Computed values

When magnesite (MgCO3) (No. 167) (at a pressure of 5 GPa) is calculated with PET-OMAD-S (machine-learned potential), the frequency of the lowest Γ-point optical mode (negative values denote imaginary frequencies) is 227.9 cm-1, the average linear thermal expansion coefficient at room temperature is 8.058 ppm/°C, the Grüneisen coefficient at a temperature of 300 K is 1.150, the heat capacity at constant pressure (300 K) is 74.50 J/(mol K) and the entropy at 298.15 K is 61.45 J/(mol K). When MgCO3 (R-3c) at ambient pressure is measured, the Grüneisen parameter is 1.35 (single crystal, 298 K, thermodynamic, with Hill average bulk modulus), the heat capacity is 75.52 J/(mol K) (298 K) and the standard entropy is 65.7 J/(mol K) (298 K). When MgCO3 (calcite type, R-3c) at ambient pressure is measured, the linear thermal expansion coefficient is 11 10⁻⁶/K (mean, one-third of volume expansion).
We ran PET-OMAD-S (machine-learned potential) on MgYPt2 (No. 225) and found that its frequency of the lowest Γ-point optical mode (negative values denote imaginary frequencies) is 70.89 cm-1, its average linear thermal expansion coefficient at room temperature is 14.51 ppm/°C, its Grüneisen coefficient at a temperature of 300 K is 2.312, its heat capacity at constant pressure (300 K) is 98.44 J/(mol K) and its entropy at 298.15 K is 168.52 J/(mol K).
When Mg4CdS5 (I-4m2) is calculated with PBEsol, the frequency of the lowest Γ-point optical mode (negative values denote imaginary frequencies) is 52.51 cm-1, the average electronic part of the relative permittivity is 4.468, the average linear thermal expansion coefficient at room temperature is 3.627 ppm/°C, the Grüneisen coefficient at a temperature of 300 K is 0.400, the heat capacity at constant pressure (300 K) is 222.0 J/(mol K) and the entropy at 298.15 K is 286.6 J/(mol K).
When Sc2Se3 (C2/c) is calculated with PET-OMAD-S (machine-learned potential), the frequency of the lowest Γ-point optical mode (negative values denote imaginary frequencies) is 58.91 cm-1, the average linear thermal expansion coefficient at room temperature is 12.21 ppm/°C, the Grüneisen coefficient at a temperature of 300 K is 1.076, the heat capacity at constant pressure (300 K) is 119.45 J/(mol K) and the entropy at 298.15 K is 173.75 J/(mol K).
When BaCa2P2 (P-3m1) is calculated with r²SCAN, the frequency of the lowest Γ-point optical mode (negative values denote imaginary frequencies) is 84.01 cm-1, the average linear thermal expansion coefficient at room temperature is 11.89 ppm/°C, the basal-plane linear expansion coefficient α⊥ at room temperature is 10.31 ppm/°C, the c-axis coefficient of thermal expansion (CTE) at room temperature is 15.06 ppm/°C, the Grüneisen coefficient at a temperature of 300 K is 1.188 and the heat capacity at constant pressure (300 K) is 118.65 J/(mol K).
When Mo6PtAl (No. 200) is calculated with PBEsol, the frequency of the lowest Γ-point optical mode (negative values denote imaginary frequencies) is 125.7 cm-1, the average linear thermal expansion coefficient at room temperature is 5.991 ppm/°C, the Grüneisen coefficient at a temperature of 300 K is 1.864, the heat capacity at constant pressure (300 K) is 189.04 J/(mol K) and the entropy at 298.15 K is 232.00 J/(mol K).
When EuGe2-type BaSi2 (at a pressure of 1 GPa) is calculated with r²SCAN, the frequency of the lowest Γ-point optical mode (negative values denote imaginary frequencies) is 142.6 cm-1, the average linear thermal expansion coefficient at room temperature is 9.556 ppm/°C, the basal-plane linear expansion coefficient α⊥ at room temperature is 9.251 ppm/°C, the c-axis coefficient of thermal expansion (CTE) at room temperature is 10.17 ppm/°C, the Grüneisen coefficient at a temperature of 300 K is 1.111 and the heat capacity at constant pressure (300 K) is 69.21 J/(mol K). Measurements on BaSi2 (Pnma) at ambient pressure find a linear thermal expansion coefficient of 8.2 10⁻⁶/K (293 to 923 K).
When A15 Nb3Pt is calculated with PBEsol, the frequency of the lowest Γ-point optical mode (negative values denote imaginary frequencies) is 67.67 cm-1, the average linear thermal expansion coefficient at room temperature is 6.492 ppm/°C, the Grüneisen coefficient at a temperature of 300 K is 1.808, the heat capacity at constant pressure (300 K) is 99.36 J/(mol K) and the entropy at 298.15 K is 144.20 J/(mol K).
When Ti6PdPb (Pm-3) is calculated with PBEsol, the frequency of the lowest Γ-point optical mode (negative values denote imaginary frequencies) is 105.7 cm-1, the average linear thermal expansion coefficient at room temperature is 10.41 ppm/°C, the Grüneisen coefficient at a temperature of 300 K is 1.719, the heat capacity at constant pressure (300 K) is 195.68 J/(mol K) and the entropy at 298.15 K is 255.76 J/(mol K).
When Ti2MoPd (Fm-3m) is calculated with r²SCAN, the frequency of the lowest Γ-point optical mode (negative values denote imaginary frequencies) is 197.4 cm-1, the average linear thermal expansion coefficient at room temperature is 7.703 ppm/°C, the Grüneisen coefficient at a temperature of 300 K is 1.692, the heat capacity at constant pressure (300 K) is 94.72 J/(mol K) and the entropy at 298.15 K is 115.08 J/(mol K).
We ran r²SCAN on marcasite FeTe2 (at a pressure of 1.5 GPa) and found that its frequency of the lowest Γ-point optical mode (negative values denote imaginary frequencies) is 117.5 cm-1, its average linear thermal expansion coefficient at room temperature is 8.835 ppm/°C, its Grüneisen coefficient at a temperature of 300 K is 1.499, its heat capacity at constant pressure (300 K) is 70.77 J/(mol K) and its entropy at 298.15 K is 92.85 J/(mol K). In experiments on FeTe2 (Pnnm) at ambient pressure, the standard entropy is 100.3 J/(mol K) (298 K). In experiments on FeTe2 (ε, Pnnm) at ambient pressure, the heat capacity is 17.621 cal/(mol K) (298 K).
We ran PET-OMAD-S (machine-learned potential) on CaNb2O6 (C2/m) and found that its frequency of the lowest Γ-point optical mode (negative values denote imaginary frequencies) is 137.8 cm-1, its average linear thermal expansion coefficient at room temperature is 7.516 ppm/°C, its Grüneisen coefficient at a temperature of 300 K is 0.907, its heat capacity at constant pressure (300 K) is 173.34 J/(mol K) and its entropy at 298.15 K is 180.45 J/(mol K). As measured, CaNb2O6 (Pbcn) has a heat capacity of 171.8 J/(mol K) (298.15 K) and a standard entropy of 167.3 J/(mol K) (298.15 K, relaxation calorimetry).